DFT results

1. MoN (Pnma, No. 62): HSE12 theoretical band gap 0.00 eV; vs measured: MoN (hexagonal, ordered, P63mc): band gap = 0 eV (a metal, no gap)
2. Tb$_2$ZrS$_5$ (Pnma, No. 62): r²SCAN (remark: 4f levels left out) theoretical band gap 1.50 eV
3. RuMoSi4C6 (P3m1): AM05 theoretical band gap 0.00 eV
4. Ni$_5$PtCu$_4$Ga$_2$ (C2/m, No. 12): HSE06 (remark: doubtful: it relaxed to a cell whose proportions differ from the given one's by over 8%) theoretical band gap 0.00 eV
5. ordered Ca$_3$Sb$_{1.5}$P$_{0.5}$ (P2$_1$/c, No. 14): HSE06 theoretical band gap 1.51 eV
6. Sc2Hf2Rh3 (R-3m): r²SCAN theoretical band gap 0.00 eV
7. VPb2 (P6222): HSE06 (remark: not the ground state) theoretical band gap 0.00 eV
8. HBr phase III: HSE06 theoretical band gap 5.93 eV
9. tetragonal SrTiO$_3$, +0.75% isotropic strain within the (110) plane: HSE06 theoretical band gap 3.32 eV; vs measured: unstrained SrTiO3 (perovskite, I4/mcm): band gap = 3.22 eV (single crystal, 8 K, photoluminescence)
10. 2H-BaNiO3 (P63/mmc), -3% uniaxial strain along [0001]: HISS+SOC theoretical band gap 3.86 eV
11. NaAgMnTe$_2$ (P3m1, No. 156): HSE06 theoretical band gap 1.78 eV
12. MgCuInTe$_3$ (Cm, No. 8): B1WC theoretical band gap 1.38 eV
13. MoZn (I4/mmm, No. 139), +2% isotropic strain within the (100) plane: optPBE-vdW theoretical band gap 0.00 eV
14. In3Al4P7 (R3m), +1.2% uniaxial strain along [1-100]: r²SCAN theoretical band gap 1.60 eV
15. Co6InN3 (P4mm): r²SCAN theoretical band gap 0.00 eV
16. GeMnSe$_4$ (C2/m, No. 12): PBEsol theoretical band gap 0.00 eV
17. La$_2$Ir$_2$Pt$_4$Zn (C2/m, No. 12): HSE06 theoretical band gap 0.00 eV
18. Zr$_2$CoAs (Amm2, No. 38): r²SCAN theoretical band gap 0.00 eV
19. CsRb2MnO4 (I-4): HLE17 theoretical band gap 2.21 eV
20. MoRu$_7$ (P$\bar{6}$m2, No. 187), (11$\bar{2}$0) facet, film 6.8 angstroms in thickness: HISS theoretical band gap 0.00 eV
21. LiPO$_3$ (P2$_1$/c, No. 14): HSE06 theoretical band gap 7.64 eV
22. InSe (C2/m, No. 12): rVV10 (remark: doubtful: it relaxed to a cell whose proportions differ from the given one's by over 8%) theoretical band gap 0.61 eV; vs measured: InSe (phase not stated): band gap = 1.19 eV (single crystal, 293 K)
23. Ca2TiSn2O8 (C2/m): HSE06 theoretical band gap 4.19 eV
24. CoPd$_6$Zn (P4/mmm, No. 123): r²SCAN theoretical band gap 0.00 eV
25. Zr3TaC4 (Pm-3m): r²SCAN theoretical band gap 0.00 eV
26. SrCeBr6 (C2/m): HSE06 theoretical band gap 2.40 eV
27. TiMo (Pmmn), (100) surface, 6.6 Å film: HSE06 theoretical band gap 0.00 eV
28. Li$_4$GeSiO$_6$ (Pmn2$_1$, No. 31): HSE06 theoretical band gap 6.24 eV
29. PrInTe$_2$ (R$\bar{3}$m, No. 166): HSE06 (remark: 4f levels left out) theoretical band gap 0.14 eV
30. TeO$_2$ (Fdd2, No. 43), +1% isotropic strain within the (001) plane: r²SCAN theoretical band gap 3.45 eV; vs measured: unstrained TeO2 (P41212): band gap = 3.58 eV (powder, 295 K, diffuse reflectance)
31. MgAg$_2$Ga$_8$ (C2/m, No. 12): HSE06 theoretical band gap 0.00 eV
32. Sr$_2$Ni$_4$BiSb$_3$ (P$\bar{4}$m2, No. 115): HSE06 theoretical band gap 0.00 eV